First-principles data

r2SCAN+rVV10 run on Ag2Gd2TeSe3 (Cm, No. 8) finished: electron density of states mass = 0.44 m_e, effective density of conduction states at 300 K = 7.2e+18 per cm³, distance to the next conduction band of its spin = 0.32 eV, hole mass = 0.51 m_e, hole density of states mass = 0.49 m_e, effective density of valence states at 300 K = 8.6e+18 per cm³
HSE06 run on VO2(R), Cd atom occupying a vanadium lattice site, 1 out of 8 (remark: doubtful: it includes the strain energy of another functional's geometry) finished: substitution energy = 4.60 eV
r2SCAN run on VCrON (Pmm2, No. 25), (101)-oriented surface finished: surface energy = 1.33 J/m2
r2SCAN run on Ba2LaAg2 (P21/m) finished: energy of formation = -0.21 eV/atom
r2SCAN+U run on TiCoY2O6 (P2_1/c, No. 14) finished: elastic constant (C46) = 1.2 GPa
r2SCAN+rVV10 run on Ba4GeAs4 (P4_2/nmc, No. 137) finished: bulk modulus = 40 GPa
r2SCAN run on Ga2Ni3Ti (P-3m1, No. 164) finished: electrons per atom (filled shells, Ga 4p) = 2.6, band centre from the Fermi level (filled shells, Ga 4p) = -4.13 eV
r2SCAN run on Cs2KTl3I6 (Cm) finished: mean distance from K to its 6 nearest neighbours = 3.640 Å, mean distance from Cs to its 6 nearest neighbours = 3.819 Å
r2SCAN+rVV10 run on ScBa3Sb3 (P2_1/c, No. 14) finished: elastic constant (C11) = 53.2 GPa, elastic constant (C12) = 22.2 GPa, elastic constant (C13) = 21.1 GPa, elastic constant (C22) = 44.0 GPa, elastic constant (C23) = 21.0 GPa, elastic constant (C33) = 52.2 GPa
a learned potential run on non-crystalline S45Ge35Si20 finished: density = 2.702 g/cm³, number density = 35.794 atoms/nm³, mean coordination = 3.063
r2SCAN run on Y3LuO6 (C2, No. 5) finished: mean on site force constant (Lu) = 254 N/m, mean on site force constant (Y) = 251 N/m, mean on site force constant (O) = 168 N/m
r2SCAN + spin-orbit coupling run on TiSrBaS4 (P2_1/m, No. 11), hole-type charge carriers finished: Seebeck coefficient at 300 K (doping 1e+18 per cm³) = 646 μV/K, Seebeck coefficient at 300 K (doping 1e+19 per cm³) = 447 μV/K, Seebeck coefficient at 300 K (doping 1e+20 per cm³) = 249 μV/K, Seebeck coefficient at 300 K (doping 1e+21 per cm³) = 73 μV/K
r2SCAN run on As in place of Si at the interface of Mo(110) on 4H-SiC(0001), 1.22×10¹⁴ per cm² (remark: the reference site may not be converged; a lone dopant may differ; an idealized interface; this method failed its lab check on Si and Ge) finished: segregation energy (from the interior of 4H-SiC) = -2.31 eV
r2SCAN with HSE06 band edges run on Ti2In2O7 (C2/m, No. 12), O self-interstitial (remark: further charges may be stable) finished: zero phonon line (hole capture at charge -2) = 2.64 eV, relaxation energy (hole capture at charge -2) = 1.39 eV, mean phonon energy (hole capture at charge -2) = 34 meV, lower bound on the Huang Rhys factor (hole capture at charge -2) = 40.5, classical barrier to nonradiative capture (hole capture at charge -2) = 0.28 eV, emission peak if radiative (hole capture at charge -2) = 1.25 eV
r2SCAN run on Ta5Nb5Si6 (Cm) finished: bulk modulus = 212 GPa
r2SCAN+rVV10 run on non-crystalline Te45Sb25Se25As5 (remark: a learned potential made the glass; this method failed its lab check; its conductivities tend to be low) finished: Allen-Feldman thermal conductivity (100 K) = 0.138 W/(m K), Allen-Feldman thermal conductivity (150 K) = 0.143 W/(m K), Allen-Feldman thermal conductivity (200 K) = 0.146 W/(m K), Allen-Feldman thermal conductivity (250 K) = 0.147 W/(m K), Allen-Feldman thermal conductivity (400 K) = 0.148 W/(m K), Allen-Feldman thermal conductivity (500 K) = 0.148 W/(m K)
r2SCAN run on tetragonal TlS (I4/mcm, No. 140) finished: energy of formation = -0.33 eV/atom; vs observed: formation enthalpy = -52.72 kJ/mol, or -0.2732 eV/atom (298 K)
r2SCAN+U run on WCrIn2O8 (Cmmm, No. 65) finished: shear modulus = 81.8 GPa, Young's modulus = 215 GPa, Poisson ratio = 0.32, density = 7.02 g/cm³, hydrostatic bulk modulus = 189 GPa, universal anisotropy index = 2.7
GAM run on GaCdAuTe3 (Cm, No. 8) finished: lowest optical phonon at the zone centre (negative if imaginary) = 18.58 cm⁻¹
r2SCAN run on SnLaS3 (Pnma, No. 62), 119Sn Mössbauer resonance finished: isomer shift against CaSnO3 or SnO2 (Sn) = 2.71 mm/s, quadrupole splitting (Sn) = 0.54 mm/s, field gradient Vzz (Sn) = -6.31 ×10²¹ V/m², field gradient's asymmetry (Sn) = 0.47
r2SCAN run on LuO3H3 (R-3, No. 148) finished: hole mass (in the ab plane) = 2.9 m_e, hole mass (along c) = 3.0 m_e
r2SCAN+rVV10 run on Al2DySi2 (P-3m1, No. 164) finished: volume = 19.8 Å³/atom; vs observed: volume = 19.93 Å³/atom (diffraction)
HSE06+D3(BJ) run on GeAsSe (Pnna, No. 52), +2.25% [010] uniaxial strain, lateral dimensions fixed finished: calculated smallest direct gap = 2.390 eV
r2SCAN+rVV10 run on PbLiKSe2 (C2/m, No. 12) finished: exfoliation energy = 17.3 meV/Å², exfoliation energy = 66 meV/atom, exfoliation energy from a better stacking = 21.7 meV/Å²
r2SCAN+rVV10 run on Pm-3m YPt3(100) on Fm-3m MgO(100) finished: shortest distance across = 2.35 Å, interface dipole = 2.17 eV
r2SCAN+U run on Ga4Mn3CaO12 (Im-3, No. 204) finished: elastic constant (C11) = 315 GPa, elastic constant (C12) = 152 GPa, elastic constant (C44) = 95.2 GPa
HSE06 run on Co2Sr2CP2 (C2/m, No. 12) finished: sizes of the largest moments within atomic spheres (Co) = 1.53 μB
r2SCAN + spin-orbit coupling run on NH6InP2O6 (P6_3mc, No. 186), conduction-band electrons finished: highest power factor over relaxation time (300 K) = 4.6 ×10¹⁰ W/(m K² s), highest power factor over relaxation time (600 K) = 13 ×10¹⁰ W/(m K² s), highest power factor over relaxation time (900 K) = 22 ×10¹⁰ W/(m K² s)
r2SCAN run on PuKO2 (P6_3/mmc, No. 194) finished: energy of formation = -2.71 eV/atom
r2SCAN+rVV10 with HSE06 band edges run on bismuthinite (Bi2S3) (Pnma), N on S's site, site 4c at 0.21 0.25 0.31 finished: transition level above valence band (+3/+2) = 0.75 eV, transition level below conduction band (+3/+2) = 1.24 eV, transition level above valence band (+2/+1) = 0.78 eV, transition level below conduction band (+2/+1) = 1.21 eV, transition level above valence band (+1/-1) = 0.84 eV, transition level below conduction band (+1/-1) = 1.15 eV
r2SCAN run on Al2Rh3Mn (P-3m1, No. 164) finished: volume = 13.5 Å³/atom
r2SCAN run on Ba2BiAlO6 (R-3m) finished: electrons per atom (filled shells, Al 3p) = 0.6, band centre from the valence band top (filled shells, Al 3p) = -3.46 eV, electrons per atom (filled shells, O 2p) = 5.2, band centre from the valence band top (filled shells, O 2p) = -1.90 eV